DFT results

Q: What does r2SCAN give for CaGeF6 (R-3, rhombohedral) (absolute temperature 300 K)?
A: The median mean free path of heat carriers is 5.4 nm, the median group velocity of heat-carrying phonons is 2.2 km s⁻¹ and the median τ of heat-carrying phonons is 2.5 ps.

Q: What does r2SCAN give for Cu2FeSn3S8 (R-3m)?
A: The N(EF) including spin-orbit coupling is 0.14 per eV per atom.

Task: estimate the r2SCAN+rVV10 and r2SCAN result for Ba3SeS2 (P-3m1).
Answer: electron polaron coupling constant α 2.09, conduction-band polaron binding energy 61 meV, electron polaron mass 0.68 mₑ, Fröhlich electron-phonon coupling parameter for holes 2.90, binding energy of the hole polaron 85 meV and m_pol (holes) 1.8 mₑ

Task: estimate the HSE06 with spin–orbit coupling result for free carriers (electrons) in ThRu4P12 (Im-3, cubic).
Answer: S (900 K, doping 1e+18 cm⁻³) 85 μV/K, S (900 K, doping 1e+19 cm⁻³) 4 μV/K, S (900 K, doping 1e+20 cm⁻³) -344 μV/K and S (900 K, doping 1e+21 cm⁻³) -206 μV/K

Q: What does LDA give for TiAs (P-6m2, hexagonal) (-1% biaxial strain parallel to (0001))?
A: The wavenumber of the lowest-lying optical phonon at the Brillouin zone centre (negative if imaginary) is 264.3 1/cm.

Q: What does PBEsol give for Al3PAs2 (Immm)?
A: The cell volume per atom is 17.4 Å3/atom.

Task: estimate the AK13 result for Cd2Zn2SSe3 (Amm2).
Answer: harmonic mean of the directional hole effective masses 0.456 mₑ

Task: estimate the r2SCAN+rVV10 result for a Ru (10-11) contact to ML PdSe2 (remark: the sheet didn't stay whole).
Answer: rigid work of separation 4.298 J/m2, interface distance d 1.744 Å, contact work function 5.092 eV and vacuum level shift on adding the 2D layer 0.174 eV

Task: estimate the HISS result for a free-standing 2D crystal of Mo2SeTe3 (Cm, monoclinic) (2-layer).
Answer: theoretical band gap 1.29 eV

Q: What does r2SCAN give for Li3Sn2Cl7 (Cmc21, orthorhombic)?
A: The Bader partial charge averaged over Li sites is 0.92 e, the Bader partial charge averaged over Sn sites is 1.34 e and the Bader partial charge averaged over Cl sites is -0.78 e.

Q: What does r2SCAN give for Cu2SiSe3 (Cc, monoclinic) (absolute temperature 300 K)?
A: The lattice contribution to the thermal conductivity along a within one grain of size 100 nm is 1.6 W/m-K, the b-axis lattice thermal conductivity of a single 100 nm grain is 1.6 W/m-K and the single-grain lattice thermal conductivity κl (c axis, 100 nm grain) is 1.8 W/m-K.

Task: estimate the r2SCAN result for Mn4BiSb3 (Pmm2, orthorhombic).
Answer: D(EF) 0.40 per eV per atom

Q: What does r2SCAN give for Ba3TiNb4O15 (Pc)?
A: The energy separation ΔE to the next valence band is 0.00 eV.

Task: estimate the LDA result for GaAl2P3 (P3m1, trigonal) (uniaxial [0001] strain of +1.6%, laterally clamped).
Answer: theoretical minimum direct band gap 1.939 eV

Q: What does LDA give for a vanadium dopant on a niobium site in a sheet of NbS2 (substituted fraction x = 1/12)?
A: The D(E) averaged from about 0.4 eV below to about 0.4 eV above EF is 0.514 states/eV per atom, the total spin magnetic moment of the cell is 0.002 μ_B and the largest on-site spin moment is 0.001 μ_B.

Task: estimate the r2SCAN result for BaMn2Ge2 (I4/mmm, tetragonal).
Answer: largest atomic magnetic moment 3.92 μ_B, magnetization 0.00 T, magnitude of the spin polarisation P at the Fermi energy 0.00 % and magnetic energy difference ΔE = E_other − EFM (lowest-energy other order) -92 meV per magnetic atom
When BaMn2Ge2 (I4/mmm) is measured, the ordered moment is 3.6 μB (for Mn, 2 K, neutron diffraction).

Task: estimate the LDA result for Ag substituting for Al in wurtzite AlN (P63mc) (1 in 36).
Answer: total spin magnetic moment of the cell 2.001 μ_B and largest on-site spin moment 0.436 μ_B

Task: estimate the r2SCAN result for Y3AgAu2Zn2In (Amm2, orthorhombic).
Answer: D(EF) 0.62 per eV per atom

Task: estimate the r2SCAN result for BiInRuO6 (P-31c, trigonal) (remark: metallic, and in good metals electrons carry most of the heat).
Answer: B/G ratio 1.79, compressional wave velocity 5.13 km s⁻¹, transverse acoustic velocity 2.90 km s⁻¹, average elastic wave velocity vm 3.23 km s⁻¹, Debye temperature 410 K and amorphous limit of the lattice thermal conductivity 1.1 W/m-K

Task: estimate the r2SCAN with spin–orbit coupling result for Ba2Mg12Si7 (P-6, hexagonal).
Answer: valence-band spin splitting 0.00 meV and SOC-induced conduction-band spin splitting 3 meV

Q: What does r2SCAN give for Nb4CoNi (I422, tetragonal)?
A: The imaginary part of the dielectric constant due to interband transitions at 3 eV is 20 and the imaginary part of the dielectric constant due to interband transitions at 5 eV is 12.

Q: What does r2SCAN give for AgTaSe3 (Cmcm, orthorhombic)?
A: The cell volume per atom is 21.4 Å3/atom.

Q: What does HSE06 with spin–orbit coupling give for hole carriers in rhombohedral Al4C3?
A: The S (900 K, doping 1e+18 cm⁻³) is 767 μV/K, the S (900 K, doping 1e+19 cm⁻³) is 569 μV/K, the S (900 K, doping 1e+20 cm⁻³) is 371 μV/K and the S (900 K, doping 1e+21 cm⁻³) is 174 μV/K.

Task: estimate the r2SCAN result for the Sr3Pd3Zn(001) surface (Cmcm, orthorhombic) (outermost layer a half layer of Zn, subsurface Pd).
Answer: surface energy per unit area 0.74 J/m2